Simulation summary

VSbRh6 (P4/mmm)
functional: PBEsol+DMFT
Sommerfeld coefficient: 16.448 mJ/(mol K²)

Ni2TaSi (P63/mmc)
functional: PET-MAD, harmonic, on a structure that the potential relaxed and DFT didn't
first phononic band gap edge ratio from a machine-learned interatomic potential (upper/lower, 1 when there is no gap): 1.43
zero-point vibrational energy (ZPVE) from a machine-learning interatomic potential: 39.4 meV atom⁻¹
S_vib (298 K, MLIP): 112.4 J/(mol K)

SrIr2GeSi (I4mm)
functional: r2SCAN meta-GGA
E_hull: 0.0 meV atom⁻¹
cohesive energy of the solid: 5.77 eV atom⁻¹
total DOS at the Fermi energy: 0.24 per eV per atom
γ_band: 2.80 mJ/(mol K²)
D_calc: 10.33 g/cm^3
energy of formation including the spin-orbit interaction: -0.827 eV atom⁻¹

In-doped CuSn (In on 5/10 Sn sites)
functional: r2SCAN meta-GGA
relative formation volume: -3.66 %
formation energy (E_form): -0.0353 eV/atom
ΔE vs. competing phases: 0.0041 eV/atom

LaGeTaO6 (P312)
functional: a learned potential, harmonic, at constant volume, on a structure that the potential relaxed and DFT didn't
MLIP harmonic C_V(298 K): 167.4 J/(mol K)

Ag2PtIn (P4/mmm)
functional: r2SCAN meta-GGA
E_hull: 96 meV atom⁻¹
cohesive energy of the solid: 3.67 eV atom⁻¹
total DOS at the Fermi energy: 0.34 per eV per atom
γ_band: 3.16 mJ/(mol K²)
D_calc: 12.52 g/cm^3
energy of formation including the spin-orbit interaction: -0.197 eV atom⁻¹

Hf6GeSb2 (P-62m)
functional: r2SCAN meta-GGA
E_hull: 0.0 meV atom⁻¹
cohesive energy of the solid: 5.84 eV atom⁻¹
total DOS at the Fermi energy: 0.30 per eV per atom
γ_band: 6.30 mJ/(mol K²)
D_calc: 12.2 g/cm^3
energy of formation including the spin-orbit interaction: -0.609 eV atom⁻¹

DyAgPb (P63mc)
functional: r2SCAN meta-GGA
remark: 4f levels left out
E_hull: 0.0 meV atom⁻¹
total DOS at the Fermi energy: 0.13 per eV per atom
γ_band: 0.90 mJ/(mol K²)
D_calc: 10.75 g/cm^3
energy of formation including the spin-orbit interaction: -0.521 eV atom⁻¹

Fe3Ir13 (Amm2)
functional: r2SCAN meta-GGA
E_hull: 29 meV atom⁻¹
cohesive energy of the solid: 6.73 eV atom⁻¹
total DOS at the Fermi energy: 0.80 per eV per atom
γ_band: 29.9 mJ/(mol K²)
D_calc: 19.9 g/cm^3
energy of formation including the spin-orbit interaction: -0.068 eV atom⁻¹

Ti3PdO (Cmcm)
functional: r2SCAN meta-GGA
E_hull: 27 meV atom⁻¹
cohesive energy of the solid: 5.60 eV atom⁻¹
total DOS at the Fermi energy: 0.69 per eV per atom
γ_band: 8.10 mJ/(mol K²)
D_calc: 6.48 g/cm^3

TiPt2S3Se3 (Cm)
functional: PBEsol+DMFT
Sommerfeld coefficient: 0.639 mJ/(mol K²)

SrRuO3 (I4/mcm), at 1.5 GPa
functional: PBEsol+DMFT
Sommerfeld coefficient: 38.185 mJ/(mol K²)
measured: SrRuO3 (Pnma): Sommerfeld coefficient 30 mJ/(mol K²) (from 1 to 7 K, by relaxation calorimetry, on a polycrystal)

Tb3Pt2Ga9 (Immm)
functional: r2SCAN meta-GGA
remark: 4f levels left out
E_hull: 11 meV atom⁻¹
total DOS at the Fermi energy: 0.28 per eV per atom
γ_band: 9.1 mJ/(mol K²)
D_calc: 9.70 g/cm^3
energy of formation including the spin-orbit interaction: -0.766 eV atom⁻¹

Sn-doped Ni3Al (Sn on 2/5 Al sites)
functional: r2SCAN meta-GGA
relative formation volume: -10.8 %
formation energy (E_form): -0.305 eV/atom
ΔE vs. competing phases: 0.017 eV/atom

Mg3NiRh2Sn3 (P-62m)
functional: r2SCAN meta-GGA
E_hull: 46 meV atom⁻¹
cohesive energy of the solid: 3.77 eV atom⁻¹
total DOS at the Fermi energy: 0.37 per eV per atom
γ_band: 7.83 mJ/(mol K²)
D_calc: 7.29 g/cm^3
energy of formation including the spin-orbit interaction: -0.388 eV atom⁻¹

La3Al2O7 (I4/mmm)
functional: r2SCAN meta-GGA
E_hull: 63 meV atom⁻¹
cohesive energy of the solid: 6.72 eV atom⁻¹
total DOS at the Fermi energy: 0.19 per eV per atom
γ_band: 5.4 mJ/(mol K²)
D_calc: 6.73 g/cm^3

Cu2Au8Al3 (Cmmm)
functional: r2SCAN meta-GGA
E_hull: 69 meV atom⁻¹
cohesive energy of the solid: 3.71 eV atom⁻¹
total DOS at the Fermi energy: 0.30 per eV per atom
γ_band: 9.2 mJ/(mol K²)
D_calc: 13.31 g/cm^3
energy of formation including the spin-orbit interaction: -0.191 eV atom⁻¹

Y3Pd4As4 (Immm)
functional: r2SCAN meta-GGA
E_hull: 34 meV atom⁻¹
cohesive energy of the solid: 4.78 eV atom⁻¹
total DOS at the Fermi energy: 0.28 per eV per atom
γ_band: 7.3 mJ/(mol K²)
D_calc: 7.97 g/cm^3

TaVCrC2 (R3m), (11-20) surface, 5.9 Å film
functional: PBEsol+DMFT
Sommerfeld coefficient: 17.330 mJ/(mol K²)

La4Ga3Si (Pmm2)
functional: r2SCAN meta-GGA
E_hull: 3 meV atom⁻¹
cohesive energy of the solid: 4.35 eV atom⁻¹
total DOS at the Fermi energy: 0.62 per eV per atom
γ_band: 11.68 mJ/(mol K²)
D_calc: 5.97 g/cm^3

In3Sn2 (R-3m)
functional: r2SCAN meta-GGA
cohesive energy of the solid: 2.64 eV atom⁻¹
total DOS at the Fermi energy: 0.49 per eV per atom
γ_band: 5.80 mJ/(mol K²)
D_calc: 7.21 g/cm^3
energy of formation including the spin-orbit interaction: 0.102 eV atom⁻¹

IrZnSn (P4/nmm)
functional: r2SCAN meta-GGA
E_hull: 67 meV atom⁻¹
cohesive energy of the solid: 4.18 eV atom⁻¹
total DOS at the Fermi energy: 0.27 per eV per atom
γ_band: 1.92 mJ/(mol K²)
D_calc: 11.61 g/cm^3
energy of formation including the spin-orbit interaction: -0.213 eV atom⁻¹

CdAl2S4 (Pc)
functional: r²SCAN, quasi-harmonic to first order, at constant pressure, with the electrons' part, if any
heat capacity at constant pressure at room temperature (r2SCAN): 151.2 J/(mol K)

MgFe2P2 (I4/mmm)
functional: r2SCAN meta-GGA
E_hull: 76 meV atom⁻¹
cohesive energy of the solid: 4.01 eV atom⁻¹
total DOS at the Fermi energy: 0.23 per eV per atom
γ_band: 2.70 mJ/(mol K²)
D_calc: 5.10 g/cm^3

LaCoH5 (Immm), at p = 4 GPa
functional: PBEsol+DMFT
Sommerfeld coefficient: 3.304 mJ/(mol K²)

Y3Rh2In3 (P-62m)
functional: r2SCAN meta-GGA
E_hull: 42 meV atom⁻¹
cohesive energy of the solid: 4.57 eV atom⁻¹
total DOS at the Fermi energy: 0.55 per eV per atom
γ_band: 10.40 mJ/(mol K²)
D_calc: 7.45 g/cm^3

BaPdAuGa2 (P4/nmm)
functional: r2SCAN meta-GGA
E_hull: 62 meV atom⁻¹
cohesive energy of the solid: 3.69 eV atom⁻¹
total DOS at the Fermi energy: 0.57 per eV per atom
γ_band: 6.75 mJ/(mol K²)
D_calc: 8.74 g/cm^3
energy of formation including the spin-orbit interaction: -0.646 eV atom⁻¹

Cu4Au2Zn (I4/mmm)
functional: r2SCAN meta-GGA
E_hull: 78 meV atom⁻¹
cohesive energy of the solid: 3.43 eV atom⁻¹
total DOS at the Fermi energy: 0.27 per eV per atom
γ_band: 4.48 mJ/(mol K²)
D_calc: 11.6 g/cm^3
energy of formation including the spin-orbit interaction: -0.026 eV atom⁻¹

TiSe2 (P42/mnm)
functional: PBEsol+DMFT
Sommerfeld coefficient: 0.555 mJ/(mol K²)

ZrRe2Pd9 (P4/mmm)
functional: PBEsol+DMFT
Sommerfeld coefficient: 43.84 mJ/(mol K²)

CaSn (Cmcm)
functional: GGA-PBEsol
lowest optical phonon frequency at Γ (imaginary shown as negative): 53.12 1/cm
coefficient of linear expansion at room temperature averaged over the three principal axes: 15.73 ppm/°C
thermodynamic Grüneisen parameter γ_th at room temperature: 1.422
heat capacity C_p at room temperature: 49.92 J/(mol K)
S(298.15 K): 81.58 J/(mol K)
measured: standard entropy 70.7 J/(mol K) (298 K)

TaMo2 (Fd-3m)
functional: PBEsol+DMFT
Sommerfeld coefficient: 8.985 mJ/(mol K²)